Calculated properties

| Compound | Symmetry | Theory | Remark | Bulk modulus divided by modulus of rigidity | Longitudinal wave velocity [km s⁻¹] | Transverse speed of sound [km s⁻¹] | Average sound velocity [km s⁻¹] | Debye temperature [K] | κ_min [W/(m·K)] | expt. |
|---|---|---|---|---|---|---|---|---|---|---|
| Fe8Ge2B3 | Pmmn, No. 59 | r2SCAN | metallic, and in good metals electrons carry most of the heat | 1.84 | 6.46 | 3.63 | 4.04 | 551 | 1.6 | - |
| CuMn2Fe3(PO4)6 | P1, No. 1 | r²SCAN+U | - | 2.40 | 7.00 | 3.62 | 4.05 | 530 | 1.5 | - |
| Cu7Ag | C2/m, No. 12 | r2SCAN | metallic, and in good metals electrons carry most of the heat | 3.27 | 4.77 | 2.22 | 2.51 | 324 | 0.97 | - |
| SrIn2Bi2 | P63/mmc, No. 194 | r²SCAN+rVV10 | metallic, and in good metals electrons carry most of the heat | 1.84 | 3.05 | 1.71 | 1.90 | 172 | 0.33 | - |
| CaIrF6 | R-3 | r2SCAN | - | 1.19 | 2.55 | 1.60 | 1.77 | 213 | 0.53 | - |
| CsAuO | I4/mmm | r²SCAN+rVV10 | - | 2.64 | 2.47 | 1.24 | 1.39 | 139 | 0.31 | - |
| LaAg4In | F-43m, No. 216 | r2SCAN | - | 2.45 | 3.78 | 1.94 | 2.17 | 234 | 0.56 | - |
| Y4FeGa12 | Im-3m, No. 229 | r2SCAN | metallic, and in good metals electrons carry most of the heat | 1.52 | 4.83 | 2.86 | 3.17 | 357 | 0.84 | - |
| La3FeSn | Pm-3m, No. 221 | r2SCAN | metallic, and in good metals electrons carry most of the heat | 1.67 | 3.85 | 2.22 | 2.47 | 240 | 0.49 | - |
| WO2(SeO3) | Cc, No. 9 | r2SCAN | - | 1.53 | 4.00 | 2.37 | 2.62 | 324 | 0.84 | - |
| Y5AlTe4 | I4/m, No. 87 | r²SCAN+rVV10 | metallic, and in good metals electrons carry most of the heat | 1.73 | 4.42 | 2.53 | 2.81 | 272 | 0.56 | - |
| AsOF | Pna21, No. 33 | r²SCAN+rVV10 | - | 1.46 | 2.49 | 1.49 | 1.65 | 194 | 0.48 | - |
| MgO | P3m1, No. 156 | r2SCAN | - | 2.40 | 8.31 | 4.30 | 4.81 | 628 | 1.8 | MgO (Fm-3m): Debye temperature = 946 K (calorimetric, low-temperature limit); MgO (periclase, Fm-3m): transverse speed of sound = 6.05 km/s (298 K, isotropic aggregate (VRH)); MgO (rock salt, Fm-3m): longitudinal speed of sound = 9.708 km/s (298 K, Hill average of single-crystal elastic constants, ultrasonic pulse) |
| CeBr3 | P63/m, No. 176 | r²SCAN+U | - | 1.94 | 3.13 | 1.73 | 1.93 | 182 | 0.37 | - |
| weissbergite (TlSbS2) | P-1, No. 2 | r²SCAN+rVV10 | - | 2.35 | 2.61 | 1.36 | 1.52 | 152 | 0.33 | - |
| BaAgBi | P63/mmc, No. 194 | r²SCAN+rVV10 | - | 1.55 | 3.13 | 1.85 | 2.05 | 191 | 0.37 | Debye temperature = 173 K (single crystal, calorimetric, low-temperature Cp/T fit with T^3 and T^5 terms) |
| YbAuCd | Pnma | r2SCAN | metallic, and in good metals electrons carry most of the heat | 2.76 | 2.99 | 1.48 | 1.66 | 174 | 0.41 | - |
| Sr3Ir4Zn4 | I-43m, No. 217 | r2SCAN | metallic, and in good metals electrons carry most of the heat | 2.03 | 4.10 | 2.23 | 2.49 | 268 | 0.62 | - |
| ZnBeSe2 | Pmc21, No. 26 | r2SCAN | - | 1.79 | 5.07 | 2.87 | 3.19 | 351 | 0.82 | - |
| Y3Co4B4C3 | I4/mmm, No. 139 | r2SCAN | metallic, and in good metals electrons carry most of the heat | 1.93 | 6.96 | 3.85 | 4.29 | 566 | 1.6 | - |
| UAsSe | P4/nmm | r2SCAN | metallic, and in good metals electrons carry most of the heat | 1.61 | 4.02 | 2.34 | 2.60 | 271 | 0.60 | - |
| Mg7Ag2Ga | P3m1, No. 156 | r2SCAN | metallic, and in good metals electrons carry most of the heat | 2.48 | 4.58 | 2.34 | 2.63 | 282 | 0.67 | - |
| ScGaO3 | C2/c, No. 15 | r2SCAN | - | 2.39 | 7.53 | 3.90 | 4.36 | 572 | 1.6 | - |
| La3RhSi2 | Pnma, No. 62 | r2SCAN | metallic, and in good metals electrons carry most of the heat | 2.36 | 3.93 | 2.05 | 2.29 | 230 | 0.51 | - |
| TbWB4 | Pbam, No. 55 | r2SCAN | - | 1.11 | 7.11 | 4.55 | 5.00 | 676 | 1.9 | - |
| SrAuZn2Al | I4mm, No. 107 | r2SCAN | metallic, and in good metals electrons carry most of the heat | 3.03 | 3.69 | 1.77 | 1.99 | 214 | 0.53 | - |
| Y2Ir3ZnGa4 | P-4m2, No. 115 | r2SCAN | metallic, and in good metals electrons carry most of the heat | 4.55 | 4.15 | 1.71 | 1.94 | 221 | 0.62 | - |
| Mg9InGa2 | P4/mmm, No. 123 | r2SCAN | metallic, and in good metals electrons carry most of the heat | 1.87 | 5.03 | 2.81 | 3.13 | 339 | 0.79 | - |
| CoSn4 | P4/mmm | r2SCAN | metallic, and in good metals electrons carry most of the heat | 1.67 | 4.02 | 2.32 | 2.58 | 269 | 0.59 | - |
| Cs3P7 | P41 | r²SCAN+rVV10 | - | 2.45 | 2.68 | 1.38 | 1.54 | 142 | 0.29 | - |
| C12H20N2O6 | P-1, No. 2 | r²SCAN+rVV10 | - | 1.96 | 4.22 | 2.33 | 2.59 | 386 | 1.2 | - |
| Hg2V2O7 | Pnma | r2SCAN | - | 3.06 | 4.56 | 2.18 | 2.45 | 312 | 0.91 | - |